We ran r²SCAN on MgZn<sub>6</sub>Ga<sub>6</sub> [P6/mmm, #191] and found that its permittivity at 633 nm (ε1) is -48 and its permittivity at 633 nm (ε2) is 30.
When Rb<sub>4</sub>ZnSb<sub>2</sub> [R-3m, #166] is calculated with HSE06, the computed least direct gap is 1.51 eV, the computed band gap with spin-orbit coupling is 1.34 eV and the computed least direct gap with spin-orbit coupling is 1.34 eV.
When CuAlGeSe<sub>4</sub> [I-4, #82] is calculated with r²SCAN (remark: signs depend on the cell's orientation), the ions' part of the Pockels coefficient (r63) is -1.05 pm/V, the ions' part of the Pockels coefficient (r41) is -0.57 pm/V, the ions' part of the Pockels coefficient (r51) is 0.53 pm/V and the ions' part of the Pockels coefficient (r13) is 0.03 pm/V.
We ran r2SCAN and PBEsol+U on Sm<sub>3</sub>FeAlS<sub>7</sub> [P6<sub>3</sub>, #173] and found that its electronic permittivity is 7.62, its ionic permittivity is 9.32, its refractive index is 2.76, its birefringence is 0.032, its reflectance below the gap is 0.219 and its electronic polarisability is 42.1 Å³ per formula unit.
We ran r2SCAN+rVV10 shifted to the HSE06 gap on Li<sub>2</sub>ScInCl<sub>6</sub> [R-3, #148] and found that its onset of direct absorption at 1 per μm is 4.23 eV, its computed onset above band gap is 0.30 eV, its onset of direct absorption at 10 per μm is 4.30 eV, its direct absorption at 589 nm is 0.00 per μm and its efficiency of an ideal solar cell 0.5 μm thick by direct absorption is 0.0 %.
When Y2Pd2Pt4Si [I4/mmm] is calculated with r²SCAN, the states at the Fermi level is 0.41 per eV per atom.
We ran r2SCAN+rVV10 shifted to the HSE06 gap on SiH<sub>2</sub>Br<sub>6</sub> [C2/c, #15] and found that its refractive index at long wavelengths is 1.76, its electronic permittivity is 3.11, its refractive index at 589 nm is 1.80, its birefringence at long wavelengths is 0.070, its birefringence at 589 nm is 0.075 and its Abbe number is 36.
We ran r2SCAN+rVV10 with HSE06 band edges on a Fe-for-Te substitution in smirnite (Bi<sub>2</sub>O<sub>2</sub>(TeO<sub>3</sub>)) and found that its zero phonon line (hole capture at charge -2) is 2.08 eV, its relaxation energy (hole capture at charge -2) is 0.78 eV, its mean phonon energy (hole capture at charge -2) is 52 meV, its classical barrier to nonradiative capture (hole capture at charge -2) is 0.54 eV, its emission peak if radiative (hole capture at charge -2) is 1.30 eV and its emission width at 300 K (hole capture at charge -2) is 0.54 eV.
When SrVHO2 [P4/mmm] is calculated with r²SCAN, the computed band gap is 0.3 eV.
We ran HSE06 on Tl<sub>2</sub>BaPaCl<sub>8</sub> [Pmmm, #47] and found that its computed band gap is 3.1 eV.
When Mo<sub>2</sub>Pd<sub>3</sub>Pt<sub>2</sub> [C2/m, #12] is calculated with r²SCAN, the unscreened plasma energy of free electrons is 3.83 eV, the least unscreened plasma energy over polarisations is 3.69 eV, the plasmonic quality −ε1/ε2 at 633 nm is 0.17, the sunlight absorbed by an opaque piece is 31 %, the daylight through a 10 nm film is 11 % and the width of hyperbolic range is 0.00 eV.
When Hf<sub>2</sub>ZrAl [P4/mmm, #123] is calculated with r²SCAN, the field gradient Vzz (Hf) is -5.42 ×10²¹ V/m², the field gradient's asymmetry (Hf) is 0.16, the quadrupole coupling size (Hf) is 441 MHz, the highest NQR line (Hf) is 94.3 MHz, the field gradient Vzz (Zr) is -0.84 ×10²¹ V/m² and the field gradient's asymmetry (Zr) is 0.00.
We ran SevenNet-0 (machine-learned potential) on wolframite-type MgWO4 [P2/c] (+0.5% biaxial strain in the (001) plane) and found that its volume is 12 Å³/atom. When unstrained MgWO4 (P2/c) is measured, the volume is 11.00 Å³/atom (diffraction).
When Cs3AgF6 [I4/mmm] is calculated with HSE06, the computed band gap is 2.1 eV.
When Zr<sub>6</sub>Pb<sub>2</sub>O [P4/mnc, #128] is calculated with r²SCAN, the interband ε2 (0.5 eV) is 55, the interband ε2 (0.75 eV) is 59, the interband ε2 (1 eV) is 49, the interband ε2 (1.25 eV) is 38, the interband ε2 (1.5 eV) is 28 and the interband ε2 (2 eV) is 16.
We ran r²SCAN on Ni<sub>2</sub>ZnP<sub>2</sub> [C2/m, #12] and found that its states at the Fermi level is 0.40 per eV per atom.